[r2SCAN+rVV10] monoclinic Tl3Bi2PuTe6 (C2/m): energy of formation = -0.57 eV/atom
[DFT-r2SCAN] monoclinic Sr3Cu2Ag4 (C2/m): absorption of a small sphere in water (400 to 700 nm) = 30 μm²/μm³, absorption of a small sphere in water (700 to 1350 nm) = 9.3 μm²/μm³
[r2SCAN+rVV10] monoclinic C8H11N3O4 (P21): nearest neighbours (H–N) = 1.01 Å, nearest neighbours (H–O) = 1.06 Å, nearest neighbours (C–H) = 1.08 Å, nearest neighbours (C–O) = 1.23 Å, nearest neighbours (C–N) = 1.34 Å
[r2SCAN and r2SCAN+rVV10] tetragonal AuInTe2 (I-42m) (remark: signs depend on the cell's orientation): Pockels coefficient (r41) = 4.26 pm/V, Pockels coefficient (r63) = 3.12 pm/V
[DFT-r2SCAN] Sc6Rh2Sn (Immm): colour CIELAB (L*) = 76, colour CIELAB (a*) = 2, colour CIELAB (b*) = 4, colour CIELAB (C*) = 4
[DFT-r2SCAN] tetragonal ordered Mg0.875Zn0.125O (P4/mmm): energy of formation = -2.79 eV/atom
[DFT-r2SCAN] orthorhombic Ca3Ni4Si4 (Immm): elastic constant (C11) = 183 GPa, elastic constant (C12) = 47.9 GPa, elastic constant (C13) = 84.1 GPa, elastic constant (C22) = 140 GPa, elastic constant (C23) = 64.0 GPa, elastic constant (C33) = 184 GPa
[DFT-r2SCAN] orthorhombic Y2Co3Al9 (1 1 0) surface (Cmcm), Al-terminated, with YCo2Al5 beneath: tensile surface stress averaged over directions = 2.5 N/m
[DFT-r2SCAN] hexagonal Nb6NiGa2 (P-62m): field gradient Vzz (Ni) = 1.63 ×10²¹ V/m², field gradient's asymmetry (Ni) = 0.00, quadrupole coupling size (Ni) = 6.37 MHz, highest NQR line (Ni) = 3.18 MHz, field gradient Vzz (Ga) = 5.70 ×10²¹ V/m², field gradient's asymmetry (Ga) = 0.00
[r2SCAN+rVV10] tetragonal Rb2BaU2S7 (I4/mmm): volume = 30.0 Å³/atom
[PET-MAD-S 1.6+D3(BJ) (machine-learned potential)] monoclinic In2Al2Te3S3 (Cm): shear modulus (Hill average) = 10.62 GPa, Young's modulus (Hill average) = 28.21 GPa, highest zone-centre vibration of the computed cell = 455.0 cm⁻¹, Poisson's ratio (Hill average) = 0.329
[DFT-r2SCAN] monoclinic Sr2LuOsO6 (P21/c): largest spin moment within a sphere = 1.36 μB, mean spin splitting in the top 1 eV of filled states = 0.011 eV, mean spin splitting in the bottom 1 eV of empty states = 0.009 eV, best other order less best altermagnet = -1.2 meV per magnetic atom
[DFT-r2SCAN] tetragonal Er4Co3Ga16 (P4/mmm): states at the Fermi level = 0.16 per eV per atom
[DFT-PBEsol] monoclinic Zr6CN5 (C2/m): density of states within about 0.4 eV of the Fermi level = 0.285 states/eV per atom
[DFT-r2SCAN] Pt4CuZn (P4/mmm): states at Fermi level with spin-orbit coupling = 0.66 per eV per atom, cohesive energy with spin-orbit coupling = 4.58 eV/atom
[r2SCAN with HSE06 band edges] scheelite-type LuVO4, native vanadium interstitial, in the growth that favours it most: formation energy with Fermi level at valence band top (charge -1) = 5.54 eV
[DD-RSH-CAM] cubic ordered Mg0.25Hg0.75Te (P-43m), tellurium vacancy (remark: further charges may be stable): transition level above valence band (+2/0) = 0.68 eV, transition level below conduction band (+2/0) = 0.33 eV
[DFT-r2SCAN] L12 ZrAl3 (Pm-3m): volume = 17.1 Å³/atom; vs experiment: ZrAl3 (I4/mmm): volume 17.26 Å³/atom (diffraction)
[DFT-PBEsol] orthorhombic ordered Sn0.5Ge2.5C (Cmm2), at 6 GPa: volume = 16.8 Å³/atom
[optPBE-vdW] rhombohedral BiScSeTe2 (R-3m): calculated smallest direct gap = 0.845 eV
[DFT-r2SCAN] orthorhombic K2SrOsO5 (Immm): electron mass (along b) = 0.55 m_e, electron mass (along a) = 2.6 m_e, electron mass (along c) = 4.7 m_e
[DFT-HSE06] triclinic VP2O7 (P-1): sizes of the largest moments within atomic spheres (V) = 0.79 μB
[DFT-r2SCAN] cubic MgHfNiIr (F-43m), 193Ir Mössbauer spectrum: isomer shift against Ir metal (Ir) = 1.78 mm/s, quadrupole splitting (Ir) = 0.00 mm/s
[DFT-r2SCAN] tetragonal TiRhCu (I4mm): shear modulus = 54.6 GPa, Young's modulus = 149 GPa, Poisson ratio = 0.37, density = 8.63 g/cm³, hydrostatic bulk modulus = 186 GPa, universal anisotropy index = 5.9
[DFT-r2SCAN] CaNi2Si (P63/mmc): highest mode slope = 5.2 cm-1/GPa, highest mode Gruneisen parameter = 1.12, least Gruneisen parameter of modes from 50 cm-1 = 0.52, bulk modulus = 83 GPa
[DFT-r2SCAN] orthorhombic PdPt5Sn2 (Pbam): states at the Fermi level per eV per atom of its element (Pd 4d) = 0.24, states at the Fermi level per eV per atom of its element (Pt 5d) = 0.36, states at the Fermi level per eV per atom of its element (Sn 5s) = 0.001, states at the Fermi level per eV per atom of its element (Sn 5p) = 0.067
[r2SCAN+U] triclinic Ba2PuO5(OH) (P1): largest spin moment within a sphere = 1.13 μB
[DFT-r2SCAN] hexagonal Ti3Fe3GaSi2 (P-62m): bulk modulus = 146 GPa
[r2SCAN+rVV10] amorphous Si–Zr–O–N (34.1 at.% Si, 2.2 at.% Zr, 45.9 at.% O and 17.8 at.% N) (remark: a learned potential made the glass): density = 2.69 g/cm³
[DFT-r2SCAN] ZrNiAl-type LaPdSn, +3% uniaxial strain along [11-20] (remark: without LO-TO splitting): top optical phonon = 166 cm-1
[DFT-r2SCAN] rhombohedral Y8GeSe3S3 (R-3m): energy of formation = -1.90 eV/atom
[DFT-PBEsol] tetragonal ordered In0.8Ga0.2P (I-4), -1.5% uniaxial strain along [100]: calculated smallest direct gap = 0.720 eV; vs experiment: unstrained In0.8Ga0.2P (alloy, F-43m): band gap 1.54 eV (single crystal, 300 K, direct, absorption)